| crystal | space group | case | method | remark | result | experimental value |
|---|---|---|---|---|---|---|
| CaHf2Ir2 | I4/mmm, no. 139 | - | r2SCAN | metallic, and in good metals electrons carry most of the heat | κ_e (Wiedemann–Franz, 300 K) 25 W/(m K); Pugh's ductility index (B/G) 3.80; longitudinal wave velocity 3.85 km/s; transverse speed of sound 1.70 km/s; mean sound speed 1.92 km/s; Debye temperature 204 K; κ_ph,min 0.51 W/(m K) | - |
| Hf5Te4 | I4/m, no. 87 | absolute temperature 300 K | r2SCAN | metallic, and in good metals electrons carry most of the heat; the lattice part leaves out scattering by electrons, so may be too high | electronic thermal conductivity at room temperature from the Wiedemann–Franz law (PBEsol) 12 W/(m K); lattice thermal conductivity κ_L 3.5 W/(m K); lattice thermal conductivity κ_pure of isotopically pure material 3.6 W/(m K); lattice thermal conductivity of a polycrystal with 100 nm grains 2.4 W/(m K); phononic thermal diffusivity 2.1 mm²/s; ρc_v 1.66 MJ/(m³ K); heat-capacity-weighted relative anharmonic linewidth (% of phonon frequency) 0.84 | - |
| Mg3Au2In | P4/mmm, no. 123 | - | r2SCAN | metallic, and in good metals electrons carry most of the heat | κ_e (Wiedemann–Franz, 300 K) 95 W/(m K); Pugh's ductility index (B/G) 3.27; longitudinal wave velocity 3.34 km/s; transverse speed of sound 1.56 km/s; mean sound speed 1.76 km/s; Debye temperature 195 K; κ_ph,min 0.50 W/(m K) | - |
| Y2VRu3 | P63/mmc, no. 194 | - | r2SCAN | metallic, and in good metals electrons carry most of the heat | κ_e (Wiedemann–Franz, 300 K) 7.3 W/(m K); Pugh's ductility index (B/G) 4.66; longitudinal wave velocity 4.87 km/s; transverse speed of sound 1.99 km/s; mean sound speed 2.25 km/s; Debye temperature 258 K; κ_ph,min 0.73 W/(m K) | - |
| ThCr2Si2-type BaRu2As2 | I4/mmm, no. 139 | - | r2SCAN | metallic, and in good metals electrons carry most of the heat | κ_e (Wiedemann–Franz, 300 K) 26 W/(m K); Pugh's ductility index (B/G) 2.04; longitudinal wave velocity 4.31 km/s; transverse speed of sound 2.35 km/s; mean sound speed 2.62 km/s; Debye temperature 281 K; κ_ph,min 0.65 W/(m K) | Debye temperature = 271 K (ThCr2Si2-type tetragonal, ceramic, calorimetric, low-temperature heat capacity) |
| Fe5B2 | Cmmm | - | r2SCAN | metallic, and in good metals electrons carry most of the heat | electronic thermal conductivity at room temperature from the Wiedemann–Franz law (PBEsol) 43 W/(m K); Pugh's ductility index (B/G) 1.69; longitudinal wave velocity 7.12 km/s; transverse speed of sound 4.10 km/s; mean sound speed 4.55 km/s; Debye temperature 635 K; κ_ph,min 1.9 W/(m K) | - |
| Ni3PdSi4 | P21/m, no. 11 | - | r2SCAN | metallic, and in good metals electrons carry most of the heat | κ_e (Wiedemann–Franz, 300 K) 52 W/(m K); Pugh's ductility index (B/G) 2.21; longitudinal wave velocity 6.61 km/s; transverse speed of sound 3.51 km/s; mean sound speed 3.93 km/s; Debye temperature 502 K; κ_ph,min 1.4 W/(m K) | - |
| ScZr4N5 | I4/m, no. 87 | - | r2SCAN | metallic, and in good metals electrons carry most of the heat | electronic thermal conductivity at room temperature from the Wiedemann–Franz law (PBEsol) 59 W/(m K); Pugh's ductility index (B/G) 1.53; longitudinal wave velocity 8.45 km/s; transverse speed of sound 4.99 km/s; mean sound speed 5.53 km/s; Debye temperature 721 K; κ_ph,min 2.0 W/(m K) | - |
| NbMnCo4 | F-43m, no. 216 | - | r2SCAN | metallic, and in good metals electrons carry most of the heat | electronic thermal conductivity at room temperature from the Wiedemann–Franz law (PBEsol) 19 W/(m K); Pugh's ductility index (B/G) 2.48; longitudinal wave velocity 5.80 km/s; transverse speed of sound 2.97 km/s; mean sound speed 3.33 km/s; Debye temperature 428 K; κ_ph,min 1.2 W/(m K) | - |
| Ba3CaMg2 | P4/mmm, no. 123 | - | r2SCAN | metallic, and in good metals electrons carry most of the heat | κ_e (Wiedemann–Franz, 300 K) 13 W/(m K); Pugh's ductility index (B/G) 1.52; longitudinal wave velocity 3.00 km/s; transverse speed of sound 1.78 km/s; mean sound speed 1.97 km/s; Debye temperature 163 K; κ_ph,min 0.28 W/(m K) | - |
| Tm4Ir7Ge6 | Im-3m, no. 229 | - | r2SCAN | metallic, and in good metals electrons carry most of the heat | κ_e (Wiedemann–Franz, 300 K) 19 W/(m K); Pugh's ductility index (B/G) 1.64; longitudinal wave velocity 4.78 km/s; transverse speed of sound 2.77 km/s; mean sound speed 3.08 km/s; Debye temperature 358 K; κ_ph,min 0.88 W/(m K) | - |
| Mo3Si4 | I4/mmm, no. 139 | - | r2SCAN | metallic, and in good metals electrons carry most of the heat | κ_e (Wiedemann–Franz, 300 K) 20 W/(m K); Pugh's ductility index (B/G) 1.29; longitudinal wave velocity 8.16 km/s; transverse speed of sound 5.04 km/s; mean sound speed 5.56 km/s; Debye temperature 692 K; κ_ph,min 1.8 W/(m K) | - |